Simulation summary

Bi3O4Cl (No. 123) | HSE | calculated band gap: 1.96 eV [expt.: Bi3O4Cl (phase not stated): band gap 2.8 eV]
lanthanum hafnium oxynitride (No. 24) | HSE | calculated band gap: 3.54 eV [expt.: LaHfO2N (Pnma): band gap 3.35 eV]
Ba10ThTe24 (No. 89) | r2SCAN+rVV10 | calculated band gap: 0.47 eV
RaTe3 (P-421m) | HSE | calculated band gap: 1.26 eV
Cs2KCmF6 (P-1) | HSE | calculated band gap: 6.03 eV
rubidium hexafluorogermanate (No. 123) | DD-RSH-CAM with spin-orbit coupling | calculated band gap: 7.28 eV
LiLa2AuO2Se2 (No. 115), biaxial ε∥ = +1.6%, (001) plane | vdW-DF-C09 | calculated band gap: 1.33 eV
scheelite-type strontium chromate(VI) | HSE | calculated band gap: 3.85 eV [expt.: SrCrO4 (monazite-type, P21/c): band gap 2.45 eV (optical absorption)]